DFT results

compound & symmetry & system & functional & remark & result & lab value \\
\hline
CrV(PO$_4$)$_2$F$_2$ & P-1 & - & HSE & - & calculated energy gap 1.67 eV & - \\
CuAu-ordered CuInTe2 & P-4m2 & - & r2SCAN+rVV10 & - & electron DOS mass m$_{de}$ 0.12 m₀; effective density of states for electrons at T = 300 K 1.1e+18 per cm³; energy difference between the first and second conduction bands 1.43 eV; hole mass 0.55 m₀; m*$_{DOS}$,h 1.3 m₀; valence band effective density of states N$_v$ at 300 K 3.6e+19 per cm³ & CuInTe2 (I-42d): hole mass 0.78 m_e (single crystal, density-of-states mass from hole concentration against temperature) \\
Mn$_2$IrO$_4$ & Cmmm & - & HSE & - & net magnetization 1.29 Bohr magnetons per atom & - \\
ZnGa$_4$As$_4$S & R3m & v$_{Ga}$ center, Wyckoff position 3a at (0, 0, 0.4), chemical potentials most favourable to the defect & r2SCAN with HSE06 band edges & further charges may be stable & defect formation enthalpy with the Fermi energy at midgap 1.31 eV & - \\
LiVN$_2$ & I-42d & - & r²SCAN & - & electron DOS mass m$_{de}$ 0.65 m₀; effective density of states for electrons at T = 300 K 1.3e+19 per cm³; energy difference between the first and second conduction bands 0.80 eV; hole mass 1.7 m₀; m*$_{DOS}$,h 4.7 m₀; valence band effective density of states N$_v$ at 300 K 2.6e+20 per cm³ & - \\
Ag$_3$CmF$_7$ & Cm & - & r²SCAN & - & absolute local spin moment on curium including SOC 6.03 μB; net μ$_{spin}$ (SOC) 5.87 μB per formula unit & - \\
CeIn$_3$S$_6$ & P2$_1$/m & - & r²SCAN & - & E$_{hull}$ 28 meV atom⁻¹; cohesive energy per atom 4.05 eV/atom; theoretical density 5.01 g cm⁻³ & CeIn3S6 (orthorhombic, Pbam): density 4.38 g/cm³ (directly measured density) \\
Ag$_2$ZnSiO$_4$ & I-4 & - & r2SCAN, averaged at 300 K, over all directions & - & ⟨m$_h$*⟩ 3.17 m₀ & - \\